Simulation summary

formula, space group, system, method, remark, result, measured
tetragonal TiBe12, -, -, r²SCAN, -, G 145 GPa; Young modulus 317 GPa, "shear modulus 127 GPa (ceramic, ultrasonic velocity), Young's modulus 294.9 GPa (polycrystal, nanoindentation)"
tetragonal CrMnPt4Al2, P4/mmm, lattice fixed to that of CrMnRh4Al2, GGA-PBEsol, -, density of states N(E) averaged over approximately E_F ± 0.2 eV 0.648 states/eV per atom; spin polarization P close to the Fermi level 8.00 %; maximum site-projected spin moment 3.531 μ_B; orbital magnetic moment of the most magnetic element 0.022 μ_B, -
tetragonal Li2SrGeS4, I-42m, -, r²SCAN, signs depend on the cell's orientation, second-order NLO tensor element d14 -7.15 pm/V, -
MgHgO2, C2/c, -, r²SCAN, -, average phonon frequency of the Mg atoms 295 cm^-1; average phonon frequency of the Hg atoms 109 cm^-1; average phonon frequency of the O atoms 413 cm^-1, -
rhombohedral Sc4ZrAl2, R-3m, -, r²SCAN, -, C11 130 GPa; C12 66.0 GPa; C13 33.4 GPa; C33 114 GPa; C44 49.3 GPa; C14 19.2 GPa, -
UPt, Cmcm, -, TM, -, density of states N(E) averaged over approximately E_F ± 0.2 eV 2.000 states/eV per atom; average Fermi velocity 1.456 10⁵ m/s; spin polarization P close to the Fermi level 53.57 %, -
B1 PbTe, -, r2SCAN+rVV10 optimized structure, "r²SCAN+rVV10 with independent particles and G0W0's gap, where absorption reaches 1 per μm", -, computed optical gap E_opt 1.46 eV, band gap 0.31 eV (direct)
SrMg3SiN4, I41/a, -, HSE06, -, computed band-gap energy 3.76 eV, band gap 3.9 eV (approximate)
Sn5O2(PO4)2, P-1, "(010) surface, ending in O over O and 2 Sn", r²SCAN, -, direction-averaged surface stress (tensile positive) 0.1 N/m, -
MoRu5Ga4, P4/mmm, -, r²SCAN, -, mean imaginary dielectric constant ε₂ due to interband transitions at wavelengths of 800 to 2500 nm 26, -
gamma'-MoC, -, -, PBE+D3, -, C33 489 GPa; C44 190 GPa; C66 177 GPa, -
tetragonal Ga2AlSb3, I-4m2, "Ga_i defect, at the allowed chemical potentials that minimize its formation energy", r²SCAN+rVV10 with HSE06 band edges, -, charge-state 0 formation energy (E_F at the VB maximum) 2.41 eV, -
trigonal Hf3NbC2Si2, P3m1, "Nb_Hf^{×} defect (site 1 of 3), 32 atoms/cell", LDA, -, density of states N(E) averaged over approximately E_F ± 0.4 eV 0.395 states/eV per atom, -
monoclinic Rb3KZn2Ge2, Pm, "H_i^{×} defect, 32-atom cell, μ_i = μ_i(pure element)", r²SCAN, -, formation enthalpy 0.47 eV, -
InGaSe2, -, "sheet, double layer, interlayer rotation 180°, Se–Se eclipsed across the interface", HSE06+D3(BJ), -, computed smallest valence-to-conduction band gap at the same k-point 2.116 eV, -
monoclinic Ba2Ag(BO3)2, C2/m, -, r²SCAN, -, C46 -3.2 GPa, -
tetragonal Ni2Rh9Pt, P4/mmm, -, r²SCAN, -, resistivity–mean free path product along the worst axis 12.3 ×10⁻¹⁶ Ω m², -
CsCeCuS3, Cmcm, at 300 K, r²SCAN+rVV10, -, median mean free path of heat-carrying phonons 16 nm; v_median of heat-carrying phonons 1.7 km s⁻¹; median τ_ph (heat carriers) 11 ps, -
cubic Zr6Cu16Al7(110) slab, Fm-3m, -, r²SCAN, -, E_surf 1.93 J/m², -
orthorhombic Ni3Ir, Pnma, -, r²SCAN, -, Ni 3d orbital occupancy per atom 8.8; centroid of the occupied Ni 3d PDOS (E_F = 0) -2.24 eV; Ir 5d orbital occupancy per atom 8.0; centroid of the occupied Ir 5d PDOS (E_F = 0) -3.77 eV, -
LiFeRh4Ga6, C2/m, -, r²SCAN, -, largest site-resolved magnetic moment 2.42 μ_B; saturation magnetic polarisation J_s 0.00 T; unsigned degree of spin polarisation at E_F 0.00 %; energy by which FM order is favored over the best competing order -120 meV per magnetic atom, -
K5Pu3O12, P-62m, -, r²SCAN, -, DOS at E_F with SOC 0.27 per eV per atom, -
m-HfO2, -, -, r²SCAN, -, CBM shift per unit temperature at 300 K excluding lattice expansion -0.14 meV/K; zero-point shift ΔE_CBM excluding lattice expansion -206 meV; CBM renormalization at 300 K without thermal expansion -222 meV, -
cubic Ag4(SO4)Te, P213, -, r²SCAN with spin–orbit coupling, "The undoped crystal's own electrons and holes change the coefficient by 10 μV/K or more up to 10¹⁸ per cm³ at 900 K, and the second set's often at heavier doping and lower temperature too. Those values hang on the gap, and on giving electrons and holes the same relaxation time. r2SCAN usually makes a gap too narrow. HSE06 gives these bands a gap of 1.73 eV; The holes are so heavy that they may hop rather than move in bands, which the calculation assumes", "S (undoped, 900 K) -632 μV/K", -
trigonal Ba7PbRu16O48, P-31m, -, r²SCAN, -, ΔE_f -1.60 eV per atom, -
orthorhombic Sr2MgAs2, Cmc21, -, r²SCAN, -, Kurtz–Perry effective second-harmonic generation coefficient d_KP 5.34 pm/V; largest second-harmonic generation d coefficient for all-parallel polarisations 9.19 pm/V; Miller δ 0.020 pm/V, -
hexagonal BaCu, P63/mmc, -, rev-vdW-DF2, -, computed band-gap energy 0.00 eV, -
tetragonal ScHfZnCd, P4mm, lattice fixed to that of ScHfZnIn, r²SCAN, -, "average nearest-neighbour interatomic distance 2.927 Å; ⟨d_NN⟩ (Cd site, 12-fold coordination) 3.125 Å", -
ThCr2Si2-type LaCo2Si2, -, -, r²SCAN, -, average energy of a set of vacancies 2.28 eV, -
I4/mcm KN3(100) on I41/amd ScPO4(100), -, -, r²SCAN+rVV10, -, work of separation per unit area 1.07 J/m²; shortest interatomic distance across the interface 2.30 Å; interfacial dipole energy -1.40 eV, -
HfPd5Cu2, I4/mmm, -, r²SCAN, -, reflectance at 450 nm 61 %; reflectance at 550 nm 61 %; reflectance at 633 nm 59 %; reflectance at 650 nm 60 %, -
rhombohedral BaCaRhGa, R3m, -, r²SCAN+rVV10, "metallic, and in good metals electrons carry most of the heat", B/G 3.87; compressional wave velocity 2.85 km s⁻¹; transverse speed of sound 1.25 km s⁻¹; average elastic wave velocity v_m 1.41 km s⁻¹; Debye temperature θ_D 132 K; amorphous limit of the lattice thermal conductivity 0.29 W/mK, -